First-principles data

| compound | space group | case | theory | remark | highest optical phonon frequency at Γ [cm⁻¹] | measured |
|---|---|---|---|---|---|---|
| RbLiWO4 | P63 | - | DFT (PBEsol) | without LO-TO splitting | 947 | - |
| TbMoO4F | P21/c | - | r2SCAN meta-GGA | without LO-TO splitting | 994 | - |
| NdP₃O₉·3H₂O | No. 174 | - | r2SCAN meta-GGA | without LO-TO splitting | 3734 | - |
| Sc2RuPd | P4/mmm | - | HSE06 hybrid DFT | without LO-TO splitting | 337 | - |
| Al2TeSe4 | I4/m | at 0.5 GPa | r2SCAN meta-GGA | without LO-TO splitting | 420 | - |
| TaAu₃Al₂ | No. 123 | - | SevenNet-0 (machine-learned potential) | without LO-TO splitting | 206 | - |
| BaNi₃Ag₂ | No. 191 | at the lattice parameters of BaPt₃Ag₂ | HSE06 hybrid DFT | without LO-TO splitting | 174 | - |
| NbPtCu₄ | No. 216 | -1.6% (110) biaxial strain | r2SCAN meta-GGA | without LO-TO splitting | 394 | - |
| Sc₆As₂PSe₃ | No. 12 | uniaxially strained by -1.2% along [100] | r2SCAN meta-GGA | without LO-TO splitting | 320 | - |
| Sr₂InSn | No. 11 | - | MACE-MPA-0 (machine-learned potential) | without LO-TO splitting | 122 | - |
| AlGaTe3 | Cc | +2% biaxial strain in the (100) plane | HSE12s | without LO-TO splitting | 341 | - |
| Ga₃AlN₃As | No. 156 | - | DFT (PBEsol) | without LO-TO splitting | 621 | - |
| polar orthorhombic hafnium oxide | No. 29 | - | r2SCAN meta-GGA | without LO-TO splitting | 742 | HfO2 (P21/c): highest zone-centre phonon = 773 cm⁻¹ (Raman scattering) |
| NiGaV₃Se₈ | No. 160 | - | r2SCAN meta-GGA | without LO-TO splitting | 336 | - |
| Sr₄CoO₆ | No. 167 | - | r2SCAN+U | without LO-TO splitting | 520 | - |
| SrMgCo(PO4)2 | P-1 | - | r2SCAN+U | without LO-TO splitting | 1150 | - |
| AlSCl | No. 156 | uniaxially strained by +1.5% along [1-100] | PET-OMAD-S+D3(BJ) (machine-learned potential) | without LO-TO splitting | 570 | - |
| MnTe₂S₆ | No. 12 | - | r2SCAN+rVV10 | without LO-TO splitting | 363 | - |
| α-germanium selenide | - | -1% (001) biaxial strain | r2SCAN+rVV10 | without LO-TO splitting | 238 | unstrained GeSe (gamma, hexagonal layered, P63mc): highest zone-centre phonon = 269 cm⁻¹ (Raman spectroscopy) |
| YZr4Mn5 | P4/mmm | - | PET-OMat-S (machine-learned potential) | without LO-TO splitting | 201 | - |
| Li4Sr3Ge2N6 | C2/m | - | r2SCAN meta-GGA | without LO-TO splitting | 750 | - |
| hexagonal cobalt(II) oxide | - | - | r2SCAN+U | without LO-TO splitting | 540 | CoO (distorted rocksalt, antiferromagnetic, Fm-3m): highest zone-centre phonon = 363.1 cm⁻¹ (single crystal, 8 K, infrared reflectivity) |
| La₂HfZrO₇ | No. 8 | - | DFT (PBEsol) | without LO-TO splitting | 779 | - |
| PbSi3CGe3 | Pmm2 | +3.6% biaxial strain in the (100) plane, other dimensions held | HSE06 hybrid DFT | without LO-TO splitting | 693 | - |